Calculated properties

Calculations on triclinic Sr₄Hf₃SnO₁₂ (No. 2) with r2SCAN with spin–orbit coupling yield a valence spin splitting of 0.00 meV, a valence spin splitting coefficient α of 0.00 eV Å, a conduction spin splitting of 0.00 meV and a conduction spin splitting coefficient α of 0.00 eV Å.
With r²SCAN, we obtain for LuY7O12 (I212121) (remark: without LO-TO splitting) a top optical phonon of 596 cm⁻¹.
Calculations on monoclinic GdNiB₅O₁₀ (No. 14) with r2SCAN+U yield an elastic constant (C46) of 6.7 GPa.
With r2SCAN with the gap of HSE06, with independent particles, we obtain for orthorhombic RuSi₂ (No. 64) a highest principal long-wave refractive index of 4.15 and an energy of the single oscillator that stands for its dispersion of 3.7 eV.
Calculations on thortveitite-type In₂Ge₂O₇ (No. 12) with r2SCAN shifted to the HSE06 gap yield an onset of direct absorption at 1 per μm of 3.97 eV, a calculated onset above band gap of 0.11 eV, an onset of direct absorption at 10 per μm of 5.13 eV, a direct absorption at 589 nm of 0.00 per μm and an efficiency of an ideal solar cell 0.5 μm thick by direct absorption of 0.1 %.
With r²SCAN, we obtain for Co2Ga3 (P-3m1) a resistivity times mean free path along worst axis of 15.4 ×10⁻¹⁶ Ω m² and a spin polarisation of current of 43 %.
With r²SCAN, we obtain for 119Sn Mössbauer spectroscopy of tetragonal Sr₂CaAu₄Sn₃ (No. 115) a mean isomer shift against CaSnO3 or SnO2 of 1.86 mm/s.
Calculations on orthorhombic Ge₂SiS₆ (No. 72) with HSE06 yield an electronic permittivity of 5.03, a refractive index of 2.24, a birefringence of 0.058, a reflectance below the gap of 0.147 and an electronic polarisability of 29.7 Å³ per formula unit.
With r2SCAN with HSE06 band edges, we obtain for a ruthenium vacancy (V_Ru) in triclinic RuP₃ (No. 2) (2i site at (0.27, 0.07, 0.63), under the growth conditions most favorable for the defect) (remark: further charges may be stable) a formation energy with Fermi level in mid gap of 3.48 eV.
Calculations on monoclinic Ag₃Cd₂ (101̄) (No. 12) with r²SCAN yield a surface energy of 0.98 J/m².
With r²SCAN, we obtain for monoclinic Ba₂SnTe₃ (No. 15) (remark: doubtful) a mean electron mass of 0.31 electron masses.
With r2SCAN+rVV10, we obtain for Ca5Sb2 (C2/c) a mean Bader charge (Ca) of 0.98 e and a mean Bader charge (Sb) of -2.45 e.
Calculations on hexagonal Co₅Ge₃ (No. 193) with HISS (remark: doubtful: the run may have ended in a false, metastable or unconverged electronic or spin state) yield a density of states within about 0.4 eV of the Fermi level of 0.136 states/eV per atom, a spin polarisation near the Fermi level of 38.11 % and a largest spin moment on one atom of 1.877 μB.
Calculations on Sr3Hf2O7 (Ccce) with vdW-DF-cx yield a calculated widest gap near the Fermi level of 4.200 eV and a calculated gap between filled and empty levels of 4.200 eV.
Calculations on rhombohedral LiTi(CN₂)₂ (No. 166) (double counting: fixed, bands: r2scan, kelvin: 600) with r2SCAN+DMFT at 600 K with a fixed double counting yield a magnetic ions' share of the states at the poorer edge of the gap by DMFT, taken as 0 if there is no gap or a wide band sets it of 0.00 %.
With r²SCAN, we obtain for matlockite-type PbBrF an electron density of states mass of 0.42 m_e, an effective density of conduction states at 300 K of 6.8e+18 per cm³, a distance to the next conduction band of 1.54 eV, a hole mass of 1.1 m_e, a hole density of states mass of 1.1 m_e and an effective density of valence states at 300 K of 2.9e+19 per cm³.
Calculations on monoclinic Sc₂ZrTe₄ (No. 12) with r2SCAN+rVV10 (remark: metallic, and in good metals electrons carry most of the heat) yield an electronic thermal conductivity by Wiedemann Franz at 300 K (PBEsol) of 12 W/(m K), a bulk over shear modulus of 1.66, a longitudinal sound speed of 4.13 km/s, a transverse sound speed of 2.39 km/s, a mean sound speed of 2.65 km/s, a Debye temperature of 259 K and a minimum lattice thermal conductivity of 0.53 W/(m K).
With r2SCAN+rVV10, we obtain for LiZr3Co3SnBi2 (P3m1) a bulk modulus of 133 GPa.
Calculations on Ir5Ni4 (I4/mmm) with SevenNet-l3i5 (machine-learned potential) yield a volume of 13.1 Å³ per atom.
With r²SCAN, we obtain for YPd4 (Imma) an electrons per atom (filled shells, Y 4d) of 1.9, a band centre from the Fermi level (filled shells, Y 4d) of -2.69 eV, an electrons per atom (filled shells, Pd 4d) of 9.3 and a band centre from the Fermi level (filled shells, Pd 4d) of -2.50 eV.
With r²SCAN, we obtain for orthorhombic MgZn₃Y₂Si₄ (No. 69) (remark: doubtful: the cell and its end members may not have kept one structure) an energy of mixing from Mg2YSi2 and Zn2YSi2 in the P4/mmm structure of 1.842 meV/atom.
With r²SCAN, we obtain for tetragonal SrRu₄P₃ (No. 123) a permittivity at 633 nm (ε1) of -1.3 and a permittivity at 633 nm (ε2) of 14.
Calculations on hexagonal Ag₃Sn (No. 187) with r²SCAN yield an energy of formation of 0.13 eV per atom. When Ag3Sn (Pmmn) is measured, the formation enthalpy is -18.8 kJ/mol, or -0.0486 eV per atom (extrapolated from measurements at 327 to 427 K, at 298 K, by electromotive force measurements).
With PBE0, we obtain for a zinc–nitrogen defect pair (Zn_Ga–N_O) in monoclinic InGaZnO₄ (No. 10) (ordered mixed crystal) (remark: the host may rearrange around N_O–Zn_Ga(+2)) a transition level above valence band (+2/-1) of 1.93 eV.